Cu2Sc2Se2TeS (space group P1) by r²SCAN0 → calculated band gap 1.98 eV
Sc2ZnSnN4 (space group Pm) by HSEsol → calculated minimum direct band gap 2.055 eV
CaAgVO4 (space group Cmcm), no spin by r²SCAN+U → V/N 13.9 Å³/atom [measured: CaAgVO4 (Pnma): volume = 13.83 Å³/atom (diffraction)]
Sc2Nb2O7 (space group C2/m) by HSE06 (remark: doubtful) → calculated band gap 0.49 eV
monoclinic CaZn2(OH)6·2H2O (space group P21/c) by r2SCAN → average QTAIM atomic volume of Ca 12.0 Å³, average QTAIM atomic volume of Zn 11.6 Å³, average QTAIM atomic volume of O 17.2 Å³, average QTAIM atomic volume of H 2.0 Å³
Pnnm platinum dioxide (110) on a Pmn21 Cu2MgSiS4(110) substrate by r²SCAN+rVV10 with HSE06 band edges → valence-band edge of PtO2 above that of Cu2MgSiS4 -0.35 eV, conduction-band edge of PtO2 above that of Cu2MgSiS4 -1.35 eV
zincblende ZnSe, Li_Zn-N_Se associate by HSE06 (remark: the host may rearrange around Li_Zn–N_Se(+1)) → (-/+) defect level above the top of the valence band 0.16 eV, (-/+) defect level below the bottom of the conduction band 2.25 eV
tetragonal CdSiSb2 (space group I-42d) by r²SCAN+rVV10 → minimum silicon–antimony bond distance d_min 2.59 Å, minimum cadmium–antimony bond distance d_min 2.80 Å
NaCa2Al4(CO3)4(OH)8Cl (space group P4/nmm) by r2SCAN → r2SCAN gap without SOC 6.01 eV
tetragonal La12In3Sn (space group P4/mmm) by r2SCAN → V/N 32.6 Å³/atom
orthorhombic TiV2Ir5 (space group Pbam) by r2SCAN → average QTAIM atomic volume of Ti 8.8 Å³, average QTAIM atomic volume of V 9.0 Å³, average QTAIM atomic volume of Ir 17.3 Å³
trigonal LaNb7O19 (space group P321) by r2SCAN → density 5.33 g/cm^3, E_compound − E_competing phases -2 meV/atom, cohesive energy E_c 6.82 eV atom⁻¹
triclinic In2CrTiF8 (space group P-1) by HSE06 → largest absolute integrated magnetization in any Cr atomic sphere 2.43 μ_B, largest absolute integrated magnetization in any Ti atomic sphere 0.70 μ_B
tetragonal VW5Mo2 (space group I4/mmm) by r2SCAN → imaginary part of the interband dielectric function at 3 eV 23, imaginary part of the interband dielectric function at 5 eV 23
monoclinic CH2As4 (space group Pm) by rev-vdW-DF2 → lowest Γ-point phonon frequency excluding acoustic modes (imaginary reported as negative) -44.06 cm-1
trigonal Ba2Sr3Ga3Pa3TiO18 (space group P3) by r2SCAN → calculated min. direct gap 2.59 eV
orthorhombic CuScZrS4 (space group Imma), mobile electrons by HSE06 + spin-orbit coupling → thermoelectric power at 600 K and a carrier density of 1e+18 cm⁻³ -432 uV/K, thermoelectric power at 600 K and a carrier density of 1e+19 cm⁻³ -242 uV/K, thermoelectric power at 600 K and a carrier density of 1e+20 cm⁻³ -98 uV/K
Rb3NaCo2Cl8 (space group P-3m1) by r²SCAN+U+rVV10 → Co NQCC (absolute value) 8.67 MHz, highest-frequency Co NQR line 1.86 MHz
orthorhombic MgIrRuCoC (space group Pmm2), m/n superlattice, m = 2, n = 2 by HSE03 → DOS near E_F (about ±0.4 eV) 0.364 states/eV per atom
beta-PrZnPO by r2SCAN → u_rms,∥c(O, 298 K) 0.079 Å, rms vibrational amplitude of oxygen in a direction perpendicular to c at 298 K 0.081 Å
Ba2RhN (space group P4/mmm) by r²SCAN+rVV10 → reflectance (λ = 450 nm) 40 %, reflectance (λ = 550 nm) 51 %, reflectance (λ = 633 nm) 52 %, reflectance (λ = 650 nm) 50 %
orthorhombic HgZn2SbI3 (space group Pmm2) by r²SCAN+rVV10 → hole effective mass in the lightest direction 0.13 m_0, m_h* along the heaviest direction 42.56 m_0, valence-band DOS effective mass 1.34 m_0, VB1–VB2 splitting at the VBM 1.47 eV, minimum splitting between the top two valence bands near the VBM 0.81 eV, magnitude of the exchange splitting of the valence band edge 0.00 eV
TiMnP (space group Pnma) by r2SCAN → density of states at the Fermi level 0.21 per eV per atom
MgCd2ZnTe4 (space group I-4) by Boltzmann equation in r²SCAN+rVV10 → off-diagonal share of the lattice thermal conductivity at 300 K from r2SCAN Boltzmann transport 1.55 %, max/min LTC anisotropy at 300 K (DFT-r2SCAN + BTE) 1.09, lattice thermal conductivity along the least conductive direction at 300 K (BTE, r2SCAN) 4.43 W/(m K), average frequency-normalised phonon linewidth at 300 K (Boltzmann transport, r2SCAN) 1.47 %, Tr(κ_L)/3 at 300 K from DFT (r2SCAN) and the Boltzmann transport equation 4.71 W/(m K)
tetragonal Ba2MgS2I2 (space group I4/mmm) by PBEsol → V/N 30.7 Å³/atom
trigonal TlHgPuCl6 (space group P-31c) by r²SCAN+U → Pu-site μ_spin magnitude (incl. SOC) 4.56 μ_B, total spin moment M_spin with spin–orbit coupling (SOC) 4.86 μB per formula unit
C9H8N2O6 (space group P-1) by HSE06 → calculated min. direct gap 3.08 eV, calculated energy gap including spin-orbit interaction 2.99 eV
hexagonal EuAgAs (space group P63/mmc) by r2SCAN → bulk modulus 59 GPa
Na3BaSr2Sb3 (space group Amm2) by r²SCAN+rVV10 → √⟨u²⟩ per Cartesian component for Na at 298 K 0.135 Å, √⟨u²⟩ per Cartesian component for Ba at 298 K 0.112 Å, √⟨u²⟩ per Cartesian component for Sr at 298 K 0.114 Å, √⟨u²⟩ per Cartesian component for Sb at 298 K 0.105 Å
orthorhombic antiperovskite Ca3SiO(001) slab (space group Pnma) by r²SCAN+rVV10 → VBM depth below vacuum 1.98 eV
tetragonal Cd5SSe4 (space group I4/m) by MACE-MPA-0 (machine-learned potential) → formation energy from the elements -0.49 eV atom⁻¹
monoclinic SrSn(PO4)2 (space group C2/c) by r2SCAN → static dielectric constant 7.7